crystal, symmetry, case, method, result, lab value
hexagonal La₅Bi₃, P6₃/mcm, -, DFT (r2SCAN), largest atomic moment 0.31 μB; magnetisation 0.07 T; size of the spin polarisation at Fermi level 19 %; lead of parallel spins over the best other order 1 meV per magnetic atom, -
tetragonal tantalum borate (TaBO₄), I4₁/a, -, DFT (PBE), density 8.51 g/cm³; energy above competing phases 214 meV/atom; cohesive energy 6.94 eV/atom, "TaBO4 (behierite, I41/amd): density = 7.86 g/cm³"
cubic Cs₂LiAcBr₆, Fm3̄m, -, r2SCAN+rVV10, density 4.45 g/cm³; energy above competing phases 45 meV/atom; cohesive energy 3.70 eV/atom, -
cubic TiPtSi, F4̄3m, -, DFT (r2SCAN), "highest zone-centre line's slope with pressure 3.20 cm⁻¹ per GPa; highest zone-centre line's Grüneisen parameter 1.95; highest Raman-active line's slope with pressure 3.20 cm⁻¹ per GPa; least Grüneisen parameter of a zone-centre line above 50 cm⁻¹ 1.95; bulk modulus under hydrostatic pressure 180 GPa; highest vibration at Γ, without the longitudinal shift 294 cm⁻¹", -
tetragonal NiHfTe, P4/nmm, -, DFT (PBE), energy of formation -0.41 eV per atom, -
orthorhombic arsenic (As), Pmmn, -, DFT (r2SCAN), volume 27.2 Å³ per atom, "As (R-3m): volume = 21.33 Å³/atom (78 K, diffraction)"
NpCoSi2, Cmcm, -, DFT (r2SCAN), density 8.98 g/cm³; energy above competing phases -33 meV/atom; cohesive energy 5.25 eV/atom; states at Fermi level 0.54 per eV per atom, -
triclinic ZnVO₂(PO₄), P1, -, "at 0 K, r2SCAN", largest clamped Pockels coefficient r 8.30 pm/V; clamped n³r in the best direction 44.0 pm/V; largest clamped n³r over the permittivity along the field 7.07 pm/V, -
orthorhombic CsOsTeO₆, Imma, -, r2SCAN+rVV10, density 6.90 g/cm³; cohesive energy 4.62 eV/atom, -
monoclinic YSc₄AlN₆, Pm, -, mBJ, hole mass (harmonic mean over directions) 0.445 m_e, -
cubic Ba₂TbSbO₆, Fm3̄m, -, DFT (r2SCAN), bulk modulus 145 GPa, -
rhombohedral RbLuS₂, R3̄m, -, DFT (r2SCAN), bulk modulus 49 GPa, -
ε-TiH2, I4/mmm, -, DFT (PBE), volume 7.2 Å³ per atom, volume = 7.25 Å³/atom (diffraction)
ZrPI, R-3m, -, rev-vdW-DF2, energy of formation -0.89 eV per atom, -
monoclinic ZnBe₄S₅, P2₁, -, r2SCAN's bands fitted to HSE06's (with spin-orbit coupling), "band gap of the bands used, in HSE06 with spin-orbit coupling 4.77 eV", -
triclinic zinc metavanadate (ZnV₂O₆), P1̄, -, "r2SCAN, Reuss's bound at 300 K", Reuss bulk modulus at 300 K by r2SCAN 78.2 GPa, "ZnV2O6 (monoclinic ambient phase, C2/m): bulk modulus = 129 GPa (300 K, high-pressure synchrotron powder XRD)"
rhombohedral ScSbO₃, R3̄, -, DFT (r2SCAN), net moment 0.00 μB per atom, -
tetragonal V₂MnB₂, P4/mbm, -, DFT (r2SCAN), bulk modulus 297 GPa, -
Li4TiAl2, I4/mmm, -, anisotropic Eliashberg theory in PBEsol, superconducting temperature by anisotropic Eliashberg theory 0.2 K, -
ferroelectric lithium tantalate, R3c, -, PET-OMAD-S (machine-learned potential), bulk modulus 128 GPa, "bulk modulus = 125.9 GPa (single crystal, 298 K, constant E, Reuss value from measured single-crystal elastic constants)"
cubic YPd₂Sn, Fm3̄m, -, DFT (PBEsol), lattice constant a 6.694 Å; density 9.309 g/cm³; mean distance to the nearest neighbour 2.899 Å, "a = 6.716 Å (polycrystal, powder X-ray diffraction)"
CuGaO3, C2/m, -, r2SCAN+rVV10, net moment 0.00 μB per atom, -
rhombohedral Li₇CuGe₂, R3̄m, -, DFT (PBE), net moment 0.00 μB per atom, -
trigonal Hg₂InNbF₆, P3, -, "r2SCAN+rVV10, for the best-conducting or the mean polarisation", photon energy at which transitions between bands give an ε2 of 1 for the best-conducting or the mean polarisation 0.58 eV; energy of the lowest plasmon for the best-conducting or the mean polarisation 4.65 eV, -
InOBr, Pmmn, -, rev-vdW-DF2, net moment 0.00 μB per atom, -
cubic lanthanum dihydride, -, +2% biaxial strain in the (001) plane, DFT (LDA), lowest optical phonon at the zone centre (negative if imaginary) 837.6 cm⁻¹, -
rock-salt BaSe, Fm-3m, +0.5% biaxial strain in the (001) plane, PET-MAD-S 1.6 (machine-learned potential), volume 36.8 Å³ per atom, unstrained BaSe (Fm-3m): volume = 35.94 Å³/atom (diffraction)
antifluorite lithium telluride, Fm3̄m, -, PBEsol on HSE06 bands + spin-orbit coupling, electron mobility at 300 K (mean over directions) 124.5 cm²/(V s); hole mobility at 300 K (mean over directions) 49.20 cm²/(V s), -
tetragonal zinc diarsenide (ZnAs₂), I4₁22, -, DFT (r2SCAN), density 5.55 g/cm³; cohesive energy 2.55 eV/atom, ZnAs2 (orthorhombic): density = 5.08 g/cm³
triclinic Pb₉C₃₆ClF₁₇, P1, -, r2SCAN+rVV10, volume 12.8 Å³ per atom, -
rhombohedral AlScIn₂N₄, R3m, -, PET-OMat-S+D3(BJ) (machine-learned potential), energy of formation -0.73 eV per atom, -
indium(III) phosphide (InP), -, -0.5% biaxial strain in the (001) plane, PBEsol on HSE06 bands + spin-orbit coupling, "electron mobility at 300 K (mean over directions) 3727 cm²/(V s); electron mobility at 300 K (in the strained plane, on average) 3729 cm²/(V s); electron mobility at 300 K (normal to the strained plane) 3724 cm²/(V s); hole mobility at 300 K (mean over directions) 184.8 cm²/(V s); hole mobility at 300 K (in the strained plane, on average) 194.3 cm²/(V s); hole mobility at 300 K (normal to the strained plane) 165.9 cm²/(V s)", "unstrained InP (sphalerite, F-43m): electron mobility = 4600 cm²/(V s) (298 K); unstrained InP (zincblende, F-43m): hole mobility = 0.015 m²/(V s) (298 K)"